Calculated properties

| Formula | Symmetry | System | Theory | Remark | Result | experimental value |
|---|---|---|---|---|---|---|
| AlP(001) with a NiAs overlayer | - | - | r2SCAN meta-GGA | - | interface energy 1.16 J/m² | - |
| NiSe | Cmcm | - | r2SCAN meta-GGA | - | volume 16.2 Å³ per atom | NiSe (P63/mmc): volume 15.55 Å³/atom (diffraction) |
| C8H7CuF3N4O4S | Cc | - | HSE06 hybrid DFT | - | calculated band gap 4.45 eV | - |
| C1 Cr2 Ir1 | R3m | - | r2SCAN meta-GGA | - | states at Fermi level with spin-orbit coupling 0.69 per eV per atom; cohesive energy with spin-orbit coupling 5.32 eV/atom | - |
| hexagonal lanthanum oxide | - | aluminum at the lanthanum position neighboring zirconium at the lanthanum position | HSE06 hybrid DFT | the host may rearrange around Al_La–Zr_La(+2) | binding energy (positive if they attract) (Al_La(+1) + Zr_La(+1) → Al_La–Zr_La(+2)) 0.16 eV | - |
| Ca3 Ga5 | Cmcm | - | r2SCAN meta-GGA | metallic, and in good metals electrons carry most of the heat | electronic thermal conductivity by Wiedemann Franz at 300 K 22 W/(m K); bulk over shear modulus 1.33; longitudinal sound speed 4.91 km/s; transverse sound speed 3.01 km/s; mean sound speed 3.32 km/s; Debye temperature 352 K; minimum lattice thermal conductivity 0.77 W/(m K) | - |
| 8H-silicon carbide | - | manganese at the silicon position (site 2 of 4), with 12.5% manganese | AM05 | doubtful: the moment doesn't fit the electron count, so bands are partly filled on this k-mesh | net spin moment of the cell 2.038 μB; largest spin moment on one atom 1.817 μB | - |
| Ni3P2Se8 | P-3m1 | - | r2SCAN+rVV10 | - | mean on site force constant (Ni) 164 N/m; mean on site force constant (P) 275 N/m; mean on site force constant (Se) 140 N/m | - |